| formula | space group | system | measured | method | remark | volume per atom [Å3/atom] |
|---|---|---|---|---|---|---|
| CoTe | P63/mmc | - | - | r²SCAN | - | 18.7 |
| BaSO4 | I41/amd | - | BaSO4 (Pnma): volume 14.44 Å³/atom (293 K, diffraction) | r²SCAN | - | 14.4 |
| Ti2GeO6 | P4_2/mnm, tetragonal | - | - | rigid-ion Morse (force field) | - | 10.1 |
| MgHg2Te3 | Imm2, orthorhombic | - | - | r²SCAN+rVV10 | - | 34.3 |
| Tl3AsSe3 | R3m, rhombohedral | [1-100] axis strained uniaxially by +1.5% | unstrained Tl3AsSe3 (R3m): volume 28.50 Å³/atom (diffraction) | TPSS | - | 29.7 |
| Ir3Fe | P6_3/mmc, hexagonal | - | - | PBEsol | not the ground state | 13.4 |
| NbPt5Zn2 | I4/mmm, tetragonal | - | - | r²SCAN | - | 15.0 |
| InHfSbS5 | C2/m, monoclinic | - | - | r²SCAN+rVV10 | - | 23.6 |
| Mg4CdS5 | I-4m2 | - | - | LDA | - | 22.2 |
| RbPu4O12 | C2/m | - | - | r²SCAN | - | 17.6 |
| Ta | Fd-3m | - | Ta (P-421m): volume 18.41 Å³/atom (diffraction) | spline MEAM (force field) | - | 19.0 |
| Sc3SnTe2 | Immm, orthorhombic | - | - | HSE06 | - | 25.3 |